Simulation summary

According to r²SCAN+rVV10, As1 Bi1 S1 Sn1 (space group Pmm2, No. 25) has a S 3p PDOS at E_F (states/eV/S atom) of 0.023.

According to r²SCAN+U, Mn1 O6 Sn1 Sr2 (space group Fm-3m, No. 225) has a Mn 3d electron count per atom (filled states) of 4.8, a VBM-referenced center of mass of the occupied Mn 3d partial DOS of -4.07 eV, a Sn 5s electron count per atom (filled states) of 0.5, a VBM-referenced center of mass of the occupied Sn 5s partial DOS of -7.18 eV, a Sn 5p electron count per atom (filled states) of 0.9 and a VBM-referenced center of mass of the occupied Sn 5p partial DOS of -4.39 eV.

At the r²SCAN with spin–orbit coupling level, hole carriers in ordered MgSe0.8S0.2 (space group Immm, No. 71) shows a 600 K Seebeck coefficient when doped to 1e+18 carriers per cubic centimeter of 618 μV K⁻¹, a 600 K Seebeck coefficient when doped to 1e+19 carriers per cubic centimeter of 420 μV K⁻¹, a 600 K Seebeck coefficient when doped to 1e+20 carriers per cubic centimeter of 230 μV K⁻¹ and a 600 K Seebeck coefficient when doped to 1e+21 carriers per cubic centimeter of 101 μV K⁻¹.

According to r²SCAN+rVV10, amorphous Ti72Ta21Lu7 oxide (remark: a learned potential made the glass; this method failed its lab check; its conductivities tend to be low) has a thermal conductivity (Allen-Feldman, 300 K) of 0.973 W m-1 K-1 and a thermal diffusivity (300 K) of 0.386 mm²/s.

According to r²SCAN+rVV10, Fd-3m ZrW2(110) on R3c BiFeO3(11-20) (remark: this method failed a lab check: work of separation) has a work of separation of 4.45 J m⁻².

According to r2SCAN meta-GGA, Si3 Ti7 (space group Fmmm, No. 69) has a crystal density of 4.43 g cm⁻³, a signed distance to the hull of all other phases (positive above) of 14 meV/atom, a cohesion energy of 5.31 eV/atom and a D(E_F) of 0.47 per eV per atom.

At the r²SCAN+rVV10 level, Cs2S2 (dicesium disulfide) (space group Immm, No. 71) shows a formation energy per atom of -1.15 eV/atom.

According to HSE06 hybrid DFT, a random alloy of CdTe0.743S0.257 (space group F-43m) has a calculated band gap including spin-orbit coupling of 1.30 eV, a calculated band gap bowing parameter of 1.10 eV and a bowing parameter b (with SOC) of 1.19 eV.

At the HISS level, an As substitutional on S (site 2 of 6) in Ag1 Bi1 P2 S6 (space group P-1, No. 2) (1 in 24) shows a calculated HOMO-LUMO energy gap ΔE_HL of 1.672 eV, a total spin moment per cell of 1 μB and a largest atomic spin magnetic moment of 0.354 μB.

According to r²SCAN+rVV10, two-layer AgInP2Se6 has a normal traction–separation stiffness of 43.6 GPa/nm, an interlayer sliding stiffness of 16.9 GPa/nm and a z_min(upper-layer nuclei) − z_max(lower-layer nuclei) of 3.19 Å.

According to PET-OMat-S (machine-learned potential), ScRh3 (space group Pm-3m) has a mean atomic volume of 15.1 Å³ per atom. In the lab, it shows a volume of 14.83 Å³/atom (diffraction).

According to r2SCAN meta-GGA, L12 TiRh3 (+3.6% biaxial strain in the (110) plane, other dimensions held) (remark: doubtful: the k-mesh, or the interpolation on it, may be too coarse) has a N(E) within ~0.2 eV of E_F of 0.973 states/eV per atom.

At the r²SCAN+rVV10 level, BiSb (bismuth antimonide) (space group P2/m, No. 10) shows an imaginary dielectric function ε_2 (interband only) at 0.5 eV of 75, an imaginary dielectric function ε_2 (interband only) at 0.75 eV of 59, an imaginary dielectric function ε_2 (interband only) at 1 eV of 58, an imaginary dielectric function ε_2 (interband only) at 1.25 eV of 63, an imaginary dielectric function ε_2 (interband only) at 1.5 eV of 50 and an imaginary dielectric function ε_2 (interband only) at 2 eV of 43.

At the MS-PBEl level, Ga1 Mg1 Zn2 (space group Pmma, No. 51) (+1% uniaxial strain along [001]) shows a N(E) within ~0.2 eV of E_F of 0.308 states/eV per atom.

At the r²SCAN+rVV10 level, Fm-3m Al(111) on F-43m CdSe(110) (remark: this method failed a lab check: work of separation) shows a work of separation of 0.601 J m⁻².

At the HSE06 hybrid DFT level, Ir4 Pd1 V1 (space group C2/m, No. 12) shows a N(E) within ~0.4 eV of E_F of 0.753 states/eV per atom.